First-principles data

[r²SCAN] Ca2HfO4 (space group Pbam), at 600 K: cutoff frequency for 50% of the phonon heat transport = 79 1/cm, cutoff frequency for 90% of the phonon heat transport = 269 1/cm
[r²SCAN] Mg3BeS4 (space group #121): volume per atom = 20 Å3/atom
[PBEsol+D3(BJ)-ATM] SnPd2Mg (space group #225): volume per atom = 16 Å3/atom
[SCAN+rVV10] BiScSe3 (space group #11): calculated min. direct gap = 1.344 eV
[PET-OMAD-S (machine-learned potential)] WScMg2O6 (space group #146): volume per atom = 11 Å3/atom
[PET-MAD-S 1.6 (machine-learned potential)] In3GaBSb5 (space group R3m), -2% uniaxial strain along [0001]: elastic strain energy = 3.185 meV/atom, uniaxial stress σ (positive in tension) = -1.691 GPa
[r²SCAN] Au2TiSc (space group #25), 3/3 superlattice (remark: doubtful): ΔEf = -0.7 eV per atom
[r²SCAN] TiSbS2 (space group R-3m): plasma frequency = 5.30 eV, root-mean-square Fermi velocity = 6.61 ×10⁵ m/s, interconnect figure of merit ρλ = 12.8 ×10⁻¹⁶ Ω m², ωp,min = 4.20 eV, maximum plasma frequency = 5.77 eV, ρ0λ along the best axis = 11.3 ×10⁻¹⁶ Ω m²
[r2SCAN+rVV10 with HSE06 band edges] Pm-3m CoAl(100) on R-3m LiCoO2(10-14) (remark: this method failed a lab check: a barrier's change between two metals on one substrate): barrier height ΦBn = 1.19 eV, barrier height ΦBp = 3.07 eV
[HISS] ordered Ba0.25Sr0.75S (110) (space group #123), t_film = 9.1 Å: calculated min. direct gap = 3.781 eV
[SCAN] hexagonal CrH (space group P63/mmc): elastic stiffness coefficient c33 = 212 GPa, elastic stiffness coefficient c44 = 119 GPa, elastic stiffness coefficient c66 = 107 GPa
[r²SCAN] Sn2CdMgSb4 (space group #82): volume per atom = 35 Å3/atom
[WC] Pd6Ge2S (space group #189) (remark: doubtful: it includes the strain energy of another functional's geometry): ΔEf = -0.4 eV per atom
[SCAN] A15 V3Ge (space group #223): incompressibility = 200 GPa [lab value: bulk modulus = 170 GPa (300 K)]
[GGA-PBEsol] haydeeite (MgH6Cu3O6Cl2), V_Cu[0], 36-atom supercell, elemental reference states: ΔEf = 2.0 eV
[GGA-PBEsol] Co4ZrTaSi4 (space group Cmmm): min. optical phonon freq. at Γ (imag. as negative) = 103.1 1/cm
[vdW-DF2] lead chloride (PbCl2) (space group #11), +1.5% equibiaxial strain in (100) (remark: without LO-TO splitting): highest Γ-point phonon frequency = 182 1/cm
[a dielectric-dependent hybrid + spin-orbit coupling] BaxPb1−xTiO3 (x = 0.5)–KTaxNb1−xO3 (x = 0.5) heterointerface on Ba0.5Pb0.5TiO3(001): hole barrier from Ba0.5Pb0.5TiO3 into KTa0.5Nb0.5O3 = 0.915 eV, calculated band gap of Ba0.5Pb0.5TiO3 = 2.55 eV, calculated band gap of KTa0.5Nb0.5O3 = 3.32 eV
[r²SCAN] InPd3Ba3 (space group #63): NN Pd–In separation = 2.76 Å, Pd–Pd nearest-neighbor distance = 2.89 Å, NN Ba–Pd separation = 3.19 Å
[HSE06 + spin-orbit coupling] potassium nitrate (KNO3) (space group #160), valence-band holes: thermopower at 600 K for a doping level of 1e+18 cm⁻³ = 777 μV/K, thermopower at 600 K for a doping level of 1e+19 cm⁻³ = 579 μV/K, thermopower at 600 K for a doping level of 1e+20 cm⁻³ = 381 μV/K, thermopower at 600 K for a doping level of 1e+21 cm⁻³ = 192 μV/K
[r²SCAN] Al15Ag2NiCo3 (space group #8): DOS within ~0.4 eV of EF = 0.371 states/eV per atom, spin polarisation of the electronic states near the Fermi level = -14.82 %, largest on-site spin moment = 1.008 μB
[r²SCAN] Sc2Ni3 (space group Immm): Ni–Ni nearest-neighbor distance = 2.34 Å, NN Sc–Ni separation = 2.59 Å
[r²SCAN] La5TaN6 (space group C2/m) (remark: metallic, and in good metals electrons carry most of the heat): ratio of bulk modulus to shear modulus = 1.93, longitudinal wave velocity = 5.55 km/s, transverse sound velocity = 3.07 km/s, mean sound velocity vm = 3.42 km/s, characteristic Debye temperature Θ = 400 K, κ_min = 1.0 W/mK
[r2SCAN+rVV10 with HSE06 band edges] AlCd2AgTe4 (space group #121), Sr_Ag, optimal growth conditions for forming the defect: formation energy (charge +1, Fermi level at VBM) = 0.57 eV, formation energy (charge 0, Fermi level at VBM) = 2.38 eV, formation energy (charge -1, Fermi level at VBM) = 4.64 eV
[r²SCAN] CrSr4N4 (space group #62): hull distance = 78 meV/atom, cohesive energy per atom = 4.21 eV per atom, crystal density = 4.29 g cm⁻³
[r²SCAN] K3Sc(IO3)6 (space group P-1): Bader volume averaged over K sites = 19.5 Å^3, Bader volume averaged over Sc sites = 8.6 Å^3, Bader volume averaged over I sites = 16.4 Å^3, Bader volume averaged over O sites = 16.5 Å^3
[r2SCAN+rVV10] silicon tetrabromide (SiBr4) (space group #14): second-order elastic constant C46 = -0.5 GPa
[MACE-MPA-0 (machine-learned potential)] TlMgO6I (space group #149), external pressure of 12 GPa: min. optical phonon freq. at Γ (imag. as negative) = 88.54 1/cm
[r2SCAN with HSE06 band edges] lithium niobate-type magnesium titanate, Al_Ti (remark: further charges may be stable): ZPL of the conduction-band-to-defect transition (initial charge state 0) = 3.79 eV, relaxation energy for electron capture in charge state 0 = 1.27 eV, mean phonon energy ħω for electron capture at q = 0 = 60 meV, lower-bound estimate of the Huang–Rhys parameter S for electron trapping in charge state 0 = 21.0, classical NMP barrier (e⁻ capture, initial charge state 0) = 1.26 eV, emission peak energy for radiative electron capture in charge state 0 = 2.53 eV
[r2SCAN+D3(BJ)] VSSe (space group #8): largest on-site spin moment = 1.066 μB
[r2SCAN+rVV10 with HSE06 band edges] Cd2Hg2MgSe5 (space group #119), V_Cd, optimal growth conditions for forming the defect: formation energy (charge +2, Fermi level at VBM) = 1.29 eV, formation energy (charge +1, Fermi level at VBM) = 2.20 eV, formation energy (charge 0, Fermi level at VBM) = 2.16 eV, formation energy (charge -1, Fermi level at VBM) = 2.30 eV, formation energy (charge -2, Fermi level at VBM) = 2.77 eV
[r2SCAN+rVV10] InLa3S6 (space group #36): incompressibility = 62 GPa